Formula & Space group & Case & Theory & Result & experiment \\
\hline
In$_3$AsTe$_3$ & Pm, #6 & - & DFT-HSE06 & theoretical minimum direct band gap 0.32 eV; density ρ 5.56 g/cc; energy above the lowest-energy combination of other phases 9 meV atom⁻¹ & - \\
delafossite ScCuO$_2$ & R$\bar{3}$m, #166 & at 2.5 GPa & DFT-PBEsol & mean atomic volume 12.4 Å^3/atom & ScCuO2 (R-3m) at ambient pressure: volume 12.75 Å³/atom (diffraction) \\
WMoN(100) & I$\bar{4}$m2, #119 & 6.3 Å thick layer & DFT-r2SCAN & surface energy σ 2.08 J/m^2 & - \\
Si$_2$(NH$_3$)O$_4$ & R3, #146 & - & DFT-HSE06 & net magnetization 0.00 μB per atom & - \\
Ba$_2$(CN$_2$)Br$_2$ & C2/m, #12 & - & DFT-r2SCAN & net magnetization 0.00 μB per atom & - \\
NdRu2Si2 & I4/mmm & - & PBEsol, Reuss's bound at 300 K & Reuss lower bound on the bulk modulus at T = 300 K from GGA-PBEsol 142 GPa & - \\
rock salt titanium carbide & Fm$\bar{3}$m, #225 & -0.8% biaxial strain parallel to (110) & DFT-PBEsol & lowest zone-center optical phonon frequency (negative if imaginary) 539.3 1/cm; electron-phonon interaction constant lambda 0.193; electronic mean free path at T = 300 K 23.24 nm & - \\
La$_4$Mn$_3$O$_{12}$ & Im$\bar{3}$m, #229 & - & DFT-r2SCAN & maximum magnetic moment on an individual atom 2.30 Bohr magnetons; magnetisation μ$_{0M}$ 0.00 T; E(lowest non-FM order) − E(FM) -31 meV per magnetic atom & - \\